Calculated properties

Calculations on LuYO3 [C2] with r2SCAN meta-GGA yield a mean Bader basin volume (Lu) of 12.4 Å³, a mean Bader basin volume (Y) of 12.8 Å³ and a mean Bader basin volume (O) of 15.6 Å³.
Experiment gives Mg2SnO4 (alloy, Fd-3m) a static permittivity of 7.6 (microwave cavity). With r2SCAN meta-GGA, we obtain for inverse spinel magnesium orthostannate [Imma] a static dielectric constant of 8.
Calculations on HfAg3 [P4/mmm] with r2SCAN+D4, for the best-conducting or the mean polarisation (remark: above a zero of ε1 at 3.30 eV that is too damped to count) yield an energy of the lowest plasmon for the best-conducting or the mean polarisation of 11.01 eV.
Calculations on Cs(OF2)(PF6) [P-1] with the Bethe-Salpeter equation for an X-ray absorption spectrum (on r2SCAN's bands) (remark: at one of O's 2 sites) yield a cross-section at the first peak of the O K edge by the Bethe-Salpeter equation of 10.29 Mb.
Calculations on Ti4MoCo3 [P4/mmm] with r2SCAN meta-GGA yield a nearest neighbours (Ti–Co) of 2.59 Å and a nearest neighbours (Ti–Mo) of 2.67 Å.
With r2SCAN+rVV10 with HSE06 band edges, we obtain for Ama2 Sr2SnS4(100) on P42/nmc ZrO2(100) a valence offset (film less substrate) of 1.07 eV and a conduction offset (film less substrate) of -1.03 eV.
With r2SCAN+rVV10, we obtain for CsGdCdSe3 [Cmcm] a quadrupole coupling size (Gd) of 226 MHz, a highest NQR line (Gd) of 117 MHz, a field gradient Vzz (Cd) of -7.20 ×10²¹ V/m² and a field gradient's asymmetry (Cd) of 0.03.
Calculations on the S_{Se} defect (next to 3 Cd and 1 Mg) in MgCd6ZnSe8 [P-42m] (substituted fraction x = 1/16) with r2SCAN meta-GGA yield a substitution energy of -0.2 eV.
With r2SCAN meta-GGA, we obtain for GdAl [Cmcm] a bulk modulus of 64 GPa.
With r2SCAN+U, we obtain for La2CoCrO6 [P21/c] (temp. 600 K) a lattice thermal conductivity (a) of 3.1 W/(m K), a lattice thermal conductivity (b) of 2.9 W/(m K) and a lattice thermal conductivity (c) of 2.7 W/(m K).
Calculations on the Si_{O} defect in amorphous O-Ta (28.6 at.% Ta, balance O) (site-averaged) with HSE06 hybrid DFT (remark: this method missed its lab check; a learned potential made the glass; only 1 of 6 sites gave a value) yield a vertical level above valence band (charge -1 to -2) of 4.93 eV and a vertical level below conduction band (charge -1 to -2) of -0.09 eV.
With r2SCAN with HSE06 band edges, we obtain for the NbB2/O-terminated diamond (001) contact (remark: this method failed its lab check) an electron barrier of 3.58 eV and a hole barrier of 1.72 eV.
With r2SCAN+rVV10, we obtain for Sr2TiNbO6 [I4/m] a density of states within about 0.2 eV of the Fermi level of 0.218 states/eV per atom.
With r2SCAN meta-GGA, we obtain for Cu5Ag2 [I4/mmm] a mean interband ε2 from 800 to 2500 nm of 8.5.
Calculations on Sc6P5S [C2/m] with r2SCAN meta-GGA yield a bulk modulus of 104 GPa.
Calculations on HfZrCTe [P63mc] with r2SCAN+SOC yield a density of states within about 0.2 eV of the Fermi level of 0.220 states/eV per atom.